{"formula": "HfTiS6", "sg": "Pm", "xc": "r2SCAN+rVV10", "vibrational free energy (50 K) [meV/atom]": 45, "vibrational free energy (100 K) [meV/atom]": 42, "vibrational free energy (200 K) [meV/atom]": 29, "vibrational free energy (298 K) [meV/atom]": 6, "vibrational free energy (600 K) [meV/atom]": -104, "vibrational free energy (1000 K) [meV/atom]": -309}
{"formula": "LiCoCrO4", "sg": "C2/c", "xc": "r2SCAN+U shifted to the HSE06 gap", "calculated onset above band gap [eV]": 0.20, "onset of direct absorption at 10 per μm [eV]": 2.26, "direct absorption at 589 nm [per μm]": 4.5, "efficiency of an ideal solar cell 0.5 μm thick by direct absorption [%]": 19.4}
{"formula": "MnGa2Cl8", "sg": "C2/m", "xc": "r2SCAN+U+rVV10", "electron density of states mass [m_e]": 0.66, "effective density of conduction states at 300 K [per cm³]": 1.3e+19, "distance to the next conduction band of its spin [eV]": 0.35, "hole mass [m_e]": 17, "hole density of states mass [m_e]": 11, "effective density of valence states at 300 K [per cm³]": 8.7e+20}
{"formula": "orthorhombic Cu2HgSiSe2S2", "sg": "Fmm2", "case": "300 K", "xc": "r2SCAN meta-GGA", "median free path (heat carriers) [nm]": 18, "median speed (heat carriers) [km/s]": 1.6, "median lifetime (heat carriers) [ps]": 12}
{"formula": "V2O3", "sg": "Pbcn", "measured": "V2O3 (C2/c): band gap = 0.6 eV (at an unstated temperature)", "xc": "r2SCAN+U", "calculated band gap [eV]": 0.06}
{"formula": "tetragonal Na2LiSbSe4", "sg": "I-4", "xc": "WC", "remark": "doubtful: it relaxed to a cell whose proportions differ from the given one's by over 8%", "hole mass (harmonic mean over directions) [m_e]": 0.928}
{"formula": "orthorhombic InAsO3", "sg": "Pnma", "xc": "r2SCAN meta-GGA", "density [g/cm³]": 6.30, "energy above competing phases [meV/atom]": 42, "cohesive energy [eV/atom]": 4.25}
{"formula": "orthorhombic ZrMoFe", "sg": "Amm2", "xc": "r2SCAN meta-GGA", "largest spin moment within a sphere [μB]": 2.64, "best other order less best altermagnet [meV per magnetic atom]": -265}
{"formula": "rhombohedral Ca2Pd6P", "sg": "R-3m", "xc": "r2SCAN meta-GGA", "electrons per atom (filled shells, Pd 4d)": 9.4, "band centre from the Fermi level (filled shells, Pd 4d) [eV]": -3.11, "electrons per atom (filled shells, P 3p)": 3.6, "band centre from the Fermi level (filled shells, P 3p) [eV]": -5.16}
{"formula": "tetragonal LaCu2Zn2", "sg": "I4/mmm", "case": "under biaxial strain of +2% in the (110) plane", "xc": "r2SCAN meta-GGA", "volume [Å³/atom]": 18.2}
{"formula": "cubic Mn7FeO10Cl3", "sg": "Fm-3m", "xc": "r2SCAN+U", "other spins edge below the valence band top [eV]": 0.44, "other spins edge above the conduction band bottom [eV]": 1.39}
{"formula": "fcc platinum(111) grown on hexagonal cadmium(0001)", "xc": "r2SCAN+rVV10", "work of separation [J/m²]": 2.85, "shortest distance across [Å]": 2.64, "contact potential [eV]": 1.97}
{"formula": "triclinic AgZn3GaS5", "sg": "P1", "case": "substitutional P on the S site", "xc": "r2SCAN, against HSE06's band edges", "defect's deepest level, from the nearer band edge [eV]": 0.60, "dopant acceptor level above the valence-band top [eV]": 0.60}
{"formula": "tetragonal BaZn2In2", "sg": "P4/nmm", "xc": "r2SCAN meta-GGA", "unscreened plasma energy of free electrons [eV]": 5.30, "least unscreened plasma energy over polarisations [eV]": 4.75, "lowest plasmon [eV]": 10.42, "plasmonic quality −ε1/ε2 at 633 nm": 0.23, "sunlight absorbed by an opaque piece [%]": 38, "daylight through a 10 nm film [%]": 27}
{"formula": "Ru2B3 deposited on aluminum nitride (000-1)", "xc": "r2SCAN with HSE06 band edges", "remark": "this method failed its lab check", "electron barrier [eV]": 2.57, "hole barrier [eV]": 3.03}
{"formula": "cubic Cr23C6", "sg": "Fm-3m", "xc": "revPBE+D3", "spin moment of Cr [μB]": 0.00}